DFT results

Formula & Symmetry & Case & Functional & Average volume per atom [A^3/atom] & experimental value \\
\hline
PbSi5C6 & Pmm2 & - & GFN1-xTB (tight binding) & 12.0 & - \\
BaGaAlS4 & P4/nbm & - & rev-vdW-DF2 & 26.1 & - \\
MnP-type PtGe & Pnma & - & r2SCAN+D3 & 16.1 & volume 16.08 Å³/atom (diffraction) \\
Y5Ir4Pd & P4/mmm & - & r²SCAN & 20.2 & - \\
ScPt2Sn & Cmcm & - & r²SCAN & 18.6 & ScPt2Sn (Fm-3m): volume 17.28 Å³/atom (diffraction) \\
silver cyanide & R3m & (11-20)-plane biaxial strain: +1% & rev-vdW-DF2 & 18.6 & - \\
SrZn2MnF8 & I-4 & - & r2SCAN+U & 12.9 & - \\
CaCoZnP & P4/nmm & - & r²SCAN & 18.2 & - \\
Gd3CI3 & P21/m & - & r2SCAN+rVV10 & 28.7 & - \\
Li6Pu2O7 & P-1 & - & r2SCAN+U & 12.2 & - \\
Ca8In3 & P-1 & - & r2SCAN+rVV10 & 32.9 & - \\
Pr5Sn3 & P63/mcm & - & r²SCAN & 33.0 & - \\
NbMoS4 & Pmmn & - & r2SCAN+D3(BJ) & 18.6 & - \\
Rb3PaO4 & Cmmm & - & r²SCAN & 20.4 & - \\
Cu2ZnHfS4 & I-42m & (001)-plane biaxial strain: +0.8% & PET-MAD-S 1.6+D3(BJ) (machine-learned potential) & 19.4 & - \\
Zn16Ti7SnO32 & C2/m & - & r2SCANh & 10.8 & - \\
Cs2VCl5F & I4mm & - & r2SCAN+U+rVV10 & 28.2 & - \\
Rb2GeBr2I2 & I4/mmm & - & PBEsol & 38.1 & - \\
SrAg3Rh4O12 & Im-3 & - & r²SCAN & 11.0 & - \\
TaAlCoCu3 & R3m & - & EAM (force field) & 13.4 & - \\
chiolite (Na5Al3F14) & - & - & r²SCAN & 11.4 & volume 11.63 Å³/atom (diffraction) \\
BaCoGa & P21/m & - & r2SCAN+rVV10 & 29.2 & - \\
Th3Ir3O11 & Pn-3 & - & r²SCAN & 12.0 & - \\
NaFeO2 & P41212 & - & r2SCAN+U & 13.9 & NaFeO2 (Pna21): volume 13.60 Å³/atom (diffraction) \\